Compound	Space group	Case	experiment	Method	Remark	Result
HfN2Ta	P-6m2	-	-	r²SCAN	without LO-TO splitting	highest-frequency Γ mode without LO–TO splitting 657 cm⁻¹
CSi5	I-4m2	-	-	LDA	-	enthalpy of formation 0.24 eV atom⁻¹
AuSn3	Pm-3m	-	-	PBEsol	-	ν (Hill average) 0.446
AgCo2LiO4	P63/mmc	-	-	r2SCAN+U	-	theoretical smallest valence-to-conduction band separation at the same k-point 2.48 eV
Mg2TiSiO6	R3	-	-	PBEsol	-	linear birefringence (e-ray index minus o-ray index) -0.192
In2Se2Te3	C2/m	-	-	r2SCAN+rVV10	-	net spin moment 0.00 μB per atom
TlAlF4	I4/mcm	-	-	HSE06	without LO-TO splitting	highest-frequency Γ mode without LO–TO splitting 650 cm⁻¹
C2GdW	Pnma	-	-	r²SCAN	-	mass per unit volume 11.42 g/cm3; cohesive energy (E_coh) 7.13 eV atom⁻¹; D(EF) 0.30 per eV per atom
chalcopyrite-type LiN2P	-	under an applied pressure of 20 GPa	-	PET-OMat-S (machine-learned potential)	-	κl,avg (300 K) 77.25 W/(m K); lattice thermal conductivity perpendicular to the c axis at room temperature 73.25 W/(m K); κL,c(300 K) 85.25 W/(m K); isotropic average of the lattice thermal conductivity tensor at room temperature in the absence of isotopic disorder 80.97 W/(m K)
B12CoV5	P6/mmm	-	-	r²SCAN	-	net spin moment 0.00 μB per atom
zinc-blende AlP	F-43m	-	-	PBEsol+D3(BJ)	-	hole effective mass (harmonic mean over directions) 0.342 mₑ
CdCrCl4	I41md	-	-	PBE	-	mass per unit volume 3.31 g/cm3; energy relative to competing phases 65 meV/atom; cohesive energy (E_coh) 2.80 eV atom⁻¹
scheelite-type silver perrhenate(001)	-	film thickness 8.5 Å	-	r²SCAN	-	surface ionization potential 7.36 eV
tetragonal BaO2	I4/mmm	-	volume = 16.33 Å³/atom (diffraction)	r²SCAN	-	mean atomic volume 16.6 A^3/atom
stishovite (SiO2)	P42/mnm	-	a = 4.18 Å (stishovite, 296 K, X-ray diffraction), density = 4.287 g/cm³ (stishovite, X-ray density)	PBEsol	-	lattice constant a 4.186 Å; c lattice constant 2.675 Å; mass per unit volume 4.257 g/cm3; mean nearest-neighbour distance 1.763 Å; d_min(Si–first shell) 1.763 Å; maximum first-shell Si–neighbour separation r_max 1.811 Å
LaOS2Zr	Pnma	-	-	r2SCAN+rVV10	the magnetic order is undecided	net spin moment 0.13 μB per atom
Cu3KO2	R3m	-	-	r²SCAN	-	mass per unit volume 3.23 g/cm3; energy relative to competing phases 61 meV/atom; cohesive energy (E_coh) 3.78 eV atom⁻¹
CHfZr	R3m	-	-	PBEsol	-	mean atomic volume 16.3 A^3/atom
Ba4Sb2O	I4mm	-	-	r2SCAN+rVV10	-	min ω_opt(Γ) 52 cm⁻¹; highest Γ-point phonon frequency including LO–TO splitting 260 cm⁻¹; mean infrared-active phonon frequency 86 cm⁻¹
ordered W0.5Mo0.5SeTe	P3m1	-	-	HSE06@PBE	-	theoretical band gap 1.10 eV
CsZnPSe4	I222	-	-	r2SCAN+rVV10 with independent particles and HSE06's gap, at 589 nm	-	refractive-index anisotropy Δn at 589 nm (when below the direct energy gap) 0.217; n at 589 nm (for ħω < direct Eg) 2.23
Mg2WTe2Cl4	R3m	-	-	r2SCAN+rVV10	-	mass per unit volume 4.95 g/cm3; energy relative to competing phases 18 meV/atom; cohesive energy (E_coh) 3.96 eV atom⁻¹
B6Gd2Nb	P6/mmm	-	-	PBE	-	shear elastic modulus 178 GPa; Young's modulus E 409 GPa
NiZr3	Cmcm	-	-	r²SCAN	-	mean atomic volume 19.9 A^3/atom